Calculated properties

NbMoCu2Al4 (C2)
functional: r2SCAN meta-GGA
V/N: 14.6 Å3/atom

ZrTiCoPd (P4mm)
functional: r2SCAN meta-GGA
V/N: 15.8 Å3/atom

ordered Cu₇Ge₀.₅Si₀.₅ (Amm2)
functional: r2SCAN meta-GGA
V/N: 11.8 Å3/atom

ordered Zn₀.₂₅Cd₀.₇₅S₀.₂₅Te₀.₇₅ (P3m1)
functional: HSE06 hybrid DFT
V/N: 31.4 Å3/atom

V2Mo (I4/mmm)
functional: r2SCAN meta-GGA
V/N: 13.9 Å3/atom

Al₃GaN₃P (Amm2), at 3 GPa
functional: HSE06 hybrid DFT
V/N: 12.5 Å3/atom

tin nitride (SnN₂) (Pa3̄)
functional: SCAN
V/N: 11.0 Å3/atom

ordered PbSe₀.₇₅Te₀.₂₅ (P2/c)
functional: DFT (PBEsol)
V/N: 29.7 Å3/atom

intermetallic PdAu₄Sn (C2/m)
functional: r2SCAN meta-GGA
V/N: 17.8 Å3/atom

C₁₀H₂₀O₃S₂ (P1̄)
functional: r2SCAN+rVV10
V/N: 8.5 Å3/atom

lanthanum aluminum silicide (La₂Al₂Si₃) (C2/m)
functional: r2SCAN meta-GGA
V/N: 23.2 Å3/atom

calcium molybdenum nitride (Ca₃MoN₄) (Pmn2₁)
functional: r2SCAN meta-GGA
V/N: 16.3 Å3/atom

Cu3Au-type Pt₃Zr, +1.5% biaxial strain in the (001) plane
functional: r2SCAN+rVV10
V/N: 16.4 Å3/atom
lab value: unstrained Pt3Zr (Pm-3m): volume = 15.88 Å³/atom (diffraction)

Mn2WGa (Fm-3m)
functional: r2SCAN meta-GGA
V/N: 14.2 Å3/atom

NaGeH₃ (germylsodium) (R3m)
functional: DFT-LDA
V/N: 13.8 Å3/atom

LaO₆PtSb (P312)
functional: r2SCAN meta-GGA
V/N: 13.9 Å3/atom

intermetallic LaAu₆Al (P4/mmm)
functional: r2SCAN meta-GGA
V/N: 20.7 Å3/atom

intermetallic Sc₂MnNi₂ (Immm)
functional: DFT (PBEsol)
remark: not the ground state
V/N: 15.3 Å3/atom

magnesium tungsten oxide (Mg₂WO₅) (Cmcm)
functional: DFT (PBEsol)
V/N: 12.0 Å3/atom

rubidium silver oxide (RbAgO₂) (Cmcm)
functional: r2SCAN meta-GGA
V/N: 21.2 Å3/atom

intermetallic NdPtAl (Pnma)
functional: r2SCAN meta-GGA
V/N: 20.9 Å3/atom

sodium cobalt manganese oxide (Na₃Co₂MnO₆) (C2/m)
functional: r2SCAN+U
V/N: 9.8 Å3/atom

As₄Co₂Hf₂Pd₂Ti (Pm)
functional: r2SCAN meta-GGA
V/N: 16.3 Å3/atom

intermetallic Sr₆Rh₂Sn (Immm)
functional: r2SCAN meta-GGA
V/N: 33.8 Å3/atom